LiCuTa2S4 (lithium copper tantalum sulfide) (No. 166) by BEEF-vdW → calculated direct gap E_g^dir 1.15 eV
CuFeO(AsO4) (No. 15) by r2SCAN+U → calculated density 4.81 g/cm^3, energy relative to competing phases 36 meV atom⁻¹
hexagonal Li3P (No. 194), (0001)-plane biaxial strain: +2%, cell clamped out of plane by PBEsol+D3 → lowest zone-centre optic mode frequency (negative when imaginary) 123.0 cm^-1
MgCuAs (magnesium copper arsenide) (No. 62) by HSE06 → calculated direct gap E_g^dir 0.65 eV
AlCu intermetallic (No. 194) by GGA-PBEsol → mean atomic volume 13.2 A^3/atom; vs observed: AlCu (C2/m): volume 14.03 Å³/atom (diffraction)
Li6BAs3 (R-3c) by r2SCAN+D4 → ΔE_f -0.54 eV per atom
Ca4InSb (calcium indium antimonide) (No. 31) by r²SCAN → net magnetization 0.00 μ_B/atom
RbAg2SbTe3 (No. 8) by r2SCAN+rVV10 → mean atomic volume 31.6 A^3/atom
ZrAu2In intermetallic (No. 225), at the lattice parameters of ZrCu2In by GGA-PBEsol (remark: doubtful) → mean Fermi speed 7.395 10⁵ m/s
CuNi3O4 (copper nickel oxide) (No. 139) by r2SCAN+U → largest site-resolved magnetic moment 1.66 μB, magnetic polarization J 0.00 T, magnitude of the spin polarization at the Fermi level 0.0 %
CaZn2AsP (No. 10) by r²SCAN → conduction-band effective mass 0.37 m_e
hcp Mg by WC (remark: doubtful) → mean Fermi speed 9.364 10⁵ m/s
monoclinic K2TeBr6 (No. 14) by HSEsol → calculated direct gap E_g^dir 3.10 eV, calculated energy gap including spin-orbit interaction 2.69 eV, calculated density 3.72 g/cm^3, energy relative to competing phases -43 meV atom⁻¹; vs observed: optical gap 2.17 eV (optical)
ZnSiN2 (P3m1), +2% biaxial strain in the (0001) plane by mBJ → calculated electronic band gap 1.15 eV
Al4SbAs3 (No. 121) by r2SCAN+D3(BJ) (remark: doubtful) → conduction-band effective mass 0.25 m_e
UO2Br2 (Cmmm) by r2SCAN+D4 with independent particles and HSE06's gap → spread of the absorption onset energy E_onset between polarisations 0.58 eV